Calculated properties

Q: What does PET-MAD-S 1.6 (machine-learned potential) give for Ti2TaVGe2 [P-4m2] (remark: without LO-TO splitting)?
A: The highest optical phonon frequency at Γ is 287 cm⁻¹.

Q: What does r2SCAN+rVV10 give for the Ag(100)–ML WSSe (Se side down) interface?
A: The unrelaxed work of adhesion is 0.653 J m⁻², the interfacial separation d_int is 2.789 Å and the WF of the contact is 4.343 eV.

Q: What does r2SCAN give for Li4CrSbPo2O12 [P1]?
A: The mean atomic volume is 11 Å^3/atom.

Q: What does r2SCAN give for Y5N [R-3m] (-1.5% uniaxial deformation along [1-100])?
A: The calculated energy band gap is 0.0 eV.

Task: estimate the r2SCAN result for CmCo3B2 [P6/mmm].
Answer: ΔHf -0.3 eV atom⁻¹

Task: estimate the PBEsol result for SrMgZn2F8 [Cmmm] (+2.4% (001) biaxial strain).
Answer: lowest optical phonon frequency at Γ (imaginary shown as negative) 61.97 cm⁻¹, average ε∞ 2.310 and directionally averaged long-wavelength refractive index 1.520

Task: estimate the vdW-DF-cx result for I-Cu2WSe4.
Answer: theoretical density 6.45 g/cm³ and decomposition energy (negative if stable) 49 meV atom⁻¹

Task: estimate the r2SCAN result for Mo2GaB [P63/mmc].
Answer: Mo 4d partial density of states at the Fermi level per eV per Mo atom 0.87, Ga 4s partial density of states at the Fermi level per eV per Ga atom 0.002, Ga 4p partial density of states at the Fermi level per eV per Ga atom 0.13 and B 2p partial density of states at the Fermi level per eV per B atom 0.033

Task: estimate the r2SCAN result for La4Ni3Ru [Pmm2].
Answer: Drude plasma energy ħΩ_p 3.45 eV, Fermi-surface rms average of vF 3.82 ×10⁵ m/s, ρ0 × λ 16.5 ×10⁻¹⁶ Ω m², smallest principal plasma frequency 2.28 eV, largest intraband plasma frequency 3.95 eV and resistivity scaling figure of merit ρλ for the best axis 13.0 ×10⁻¹⁶ Ω m²

Q: What does PET-OMat-S (machine-learned potential) give for SrSn3Se4 [Cmmm]?
A: The ΔHf is -0.8 eV atom⁻¹.

Q: What does r2SCAN+rVV10 give for SiS2 [Pna2_1] (treated as non-magnetic)?
A: The mean atomic volume is 21 Å^3/atom.
Experiment gives SiS2 (I-42d) a volume of 21.34 Å³/atom (diffraction).

Q: What does PBEsol give for HfFeRhIn [P-42m]?
A: The mean atomic volume is 15 Å^3/atom.

Q: What does PET-OMat-S (machine-learned potential) give for CoAs2O6 [P-31m] (remark: not the ground state; without LO-TO splitting)?
A: The highest optical phonon frequency at Γ is 694 cm⁻¹.

Task: estimate the r2SCAN+U+rVV10 result for KVCl4 [I-4].
Answer: pressure coefficient of the band gap dE_g/dP 10.1 meV/GPa, calculated band gap volume deformation potential -0.10 eV, logarithmic derivative of the magnetic moment with respect to volume 0.01 and bulk modulus B 9.6 GPa

Task: estimate the r2SCAN result for Sn2Se [P6_3/mmc].
Answer: theoretical density 6.605 g/cm³, average nearest-neighbour interatomic distance 2.957 Å, lattice parameter a 3.770 Å, lattice parameter c 12.93 Å and mean distance d_avg of the 3 nearest atoms from the Sn site 2.957 Å

Task: estimate the r2SCAN result for CoNi7Si8 [P-1].
Answer: rms displacement of Si along the a axis at 298 K 0.070 Å, rms displacement of Si along the b axis at 298 K 0.069 Å and root-mean-square displacement of silicon along the c axis at 298 K 0.068 Å

Task: estimate the r2SCAN+SOC result for conduction electrons in β-LiGaO2.
Answer: thermoelectric power (TEP) at 300 K with doping of 1e+18 per cubic centimetre -380 μV/K, thermoelectric power (TEP) at 300 K with doping of 1e+19 per cubic centimetre -192 μV/K and thermoelectric power (TEP) at 300 K with doping of 1e+20 per cubic centimetre -58 μV/K

Task: estimate the r2SCAN+SOC result for holes in Ga2SiTe [I-42d] (remark: The undoped crystal's own electrons and holes change the coefficient by 10 μV/K or more up to 10¹⁸ per cm³ at 900 K, and the second set's often at heavier doping and lower temperature too. Those values hang on the gap, and on giving electrons and holes the same relaxation time. r2SCAN usually makes a gap too narrow. HSE06 gives these bands a gap of 1.28 eV).
Answer: highest power factor normalised by the relaxation time at 300 K 7.2 ×10¹⁰ W/(m K² s), highest power factor normalised by the relaxation time at 600 K 27 ×10¹⁰ W/(m K² s) and highest power factor normalised by the relaxation time at 900 K 55 ×10¹⁰ W/(m K² s)

Q: What does r2SCAN+U give for Ca2MgNpO6 [P21/c]?
A: The site-projected magnetic moment of Np is 1.04 Bohr magnetons.

Task: estimate the r2SCAN+rVV10 result for Cs3Ru2Cl9 [P6_3/mmc].
Answer: distance to the convex hull 0.0 meV atom⁻¹, crystal binding energy relative to isolated atoms 3.54 eV atom⁻¹ and theoretical density 3.95 g/cm³

Task: estimate the r2SCAN+U result for Fe2TiO5 [C2/m].
Answer: min(E_non-FM) − EFM -182 meV per magnetic atom

Task: estimate the PBE0 result for Mo2BC [Cmcm].
Answer: single-crystal elastic constant C33 649 GPa, single-crystal elastic constant C44 192 GPa and single-crystal elastic constant C66 207 GPa

Q: What does r2SCAN give for YAs3O9 [Cc]?
A: The maximum thickness-shear-mode (TSM) coupling coefficient k² is 3.2 %, the highest e31,f under substrate clamping is 0.28 C/m2 and the energy harvesting figure of merit in the optimum orientation is 1.3 GPa.

Q: What does r2SCAN+U give for Mg15CoO16 [P4/mmm]?
A: The maximum magnetic moment on an individual atom is 2.59 Bohr magnetons and the min(E_non-FM) − EFM is -34 meV per magnetic atom.